Simulation summary

With GGA-PBEsol, we obtain for orthorhombic Co3Ir [Pmm2] a spin-resolved plasma frequency (majority channel) of 3.6 eV, a majority-spin electronic density of states N_↑(E_F) of 0.53 per eV per atom, an EPC constant λ (majority spin) of 0.30, a transport e-ph coupling strength of majority-spin electrons of 0.35, an ω_p for minority-spin electrons of 3.6 eV and a minority-spin density of states at the Fermi level of 0.56 per eV per atom.
With r²SCAN, we obtain for Ti3AlC4 [Pm-3m] a ħω_p of 4.7 eV, an RMS Fermi speed of 0.51 ×10⁶ m/s, a logarithmic moment ω_ln of the Eliashberg function of 41 meV, a coupling-weighted RMS phonon energy of 48 meV, a λ⟨ω²⟩ of 980 meV² and an energy below which phonons contribute 50% of the EPC constant λ of 37 meV.
Calculations on cubic Mg2PtAg [Fm-3m] with r²SCAN yield a ħω_p of 7.8 eV, an RMS Fermi speed of 1.13 ×10⁶ m/s, a N(E_F) for both spins of 0.30 per eV per atom, an electron–phonon mass-enhancement parameter λ of 0.25, an electron-phonon coupling parameter for transport of 0.25 and a phonon energy ħω where cumulative λ_tr(ω) reaches λ_tr/2 of 9.5 meV.
With PBEsol with spin–orbit coupling, we obtain for tetragonal Nb2Sn [I4/mmm] a ħω_p of 4.0 eV, an RMS Fermi speed of 0.49 ×10⁶ m/s, a N(E_F) for both spins of 0.48 per eV per atom, an electron–phonon mass-enhancement parameter λ of 0.30, an electron-phonon coupling parameter for transport of 0.34 and a phonon energy ħω where cumulative λ_tr(ω) reaches λ_tr/2 of 21 meV.
Calculations on hexagonal Y2RhSi3 [P63/mmc] with r²SCAN yield a ħω_p of 2.9 eV, an RMS Fermi speed of 0.48 ×10⁶ m/s, a logarithmic moment ω_ln of the Eliashberg function of 21 meV, a coupling-weighted RMS phonon energy of 26 meV, a λ⟨ω²⟩ of 180 meV² and an energy below which phonons contribute 50% of the EPC constant λ of 20 meV.
Calculations on rhombohedral AgZnAl2 [R-3m] with r²SCAN yield an a-axis plasma energy of 8.4 eV and a c-axis plasma frequency of 5.5 eV.
With r²SCAN, we obtain for full-Heusler ScPd2Sn a ħω_p of 4.5 eV, an RMS Fermi speed of 0.57 ×10⁶ m/s, a N(E_F) for both spins of 0.43 per eV per atom, an electron–phonon mass-enhancement parameter λ of 0.75, an electron-phonon coupling parameter for transport of 0.91 and a phonon energy ħω where cumulative λ_tr(ω) reaches λ_tr/2 of 6.9 meV. Experimentally, ScPd2Sn (Fm-3m) has an electron–phonon coupling constant of 0.52 (polycrystal, by McMillan's formula, inverted McMillan formula from Tc and the Debye temperature).
With GGA-PBEsol, we obtain for orthorhombic LaMnSi2 [Cmcm] a ħω_p for each spin channel of 1.3 eV, a per-spin electronic density of states D(E_F) of 0.44 per eV per atom, a λ_e-ph (spin-up and spin-down carriers, each) of 0.88 and an electron–phonon transport coupling constant λ_tr for carriers of either spin of 0.86.
Calculations on orthorhombic TiTaB2 [Amm2] with PBEsol with spin–orbit coupling yield an a-axis plasma energy of 6.5 eV, a b-axis plasma energy of 3.8 eV and a c-axis plasma frequency of 3.6 eV.
Calculations on Fe8Ni [I4/mmm] with GGA-PBEsol yield a spin-resolved plasma frequency (majority channel) of 4.8 eV, a majority-spin electronic density of states N_↑(E_F) of 0.57 per eV per atom, an EPC constant λ (majority spin) of 0.25, a transport e-ph coupling strength of majority-spin electrons of 0.26, an ω_p for minority-spin electrons of 2.8 eV and a minority-spin density of states at the Fermi level of 0.58 per eV per atom.
With r²SCAN, we obtain for tetragonal La2Ru3RhSi4 [P-4m2] an a-axis plasma energy of 3.2 eV and a c-axis plasma frequency of 5.0 eV.
With r²SCAN, we obtain for hexagonal LaZnSn [P63/mmc] a ħω_p of 1.5 eV, an RMS Fermi speed of 0.40 ×10⁶ m/s, a logarithmic moment ω_ln of the Eliashberg function of 12 meV, a coupling-weighted RMS phonon energy of 14 meV, a λ⟨ω²⟩ of 21 meV² and an energy below which phonons contribute 50% of the EPC constant λ of 13 meV.
With r²SCAN, we obtain for orthorhombic Sc6Ru5Si [Cmmm] a ħω_p of 4.5 eV, an RMS Fermi speed of 0.51 ×10⁶ m/s, a logarithmic moment ω_ln of the Eliashberg function of 18 meV, a coupling-weighted RMS phonon energy of 22 meV, a λ⟨ω²⟩ of 120 meV² and an energy below which phonons contribute 50% of the EPC constant λ of 19 meV.
Calculations on hexagonal Ni2HfSb [P63/mmc] with r²SCAN yield a ħω_p of 3.4 eV, an RMS Fermi speed of 0.31 ×10⁶ m/s, a N(E_F) for both spins of 0.70 per eV per atom, an electron–phonon mass-enhancement parameter λ of 0.48, an electron-phonon coupling parameter for transport of 0.52 and a phonon energy ħω where cumulative λ_tr(ω) reaches λ_tr/2 of 13 meV.
With r²SCAN, we obtain for tetragonal Nb5Pd4P4 [I4/m] an a-axis plasma energy of 2.6 eV and a c-axis plasma frequency of 2.7 eV.
With r²SCAN, we obtain for La2Ru3RhGe4 [P-4m2] an a-axis plasma energy of 3.0 eV and a c-axis plasma frequency of 4.7 eV.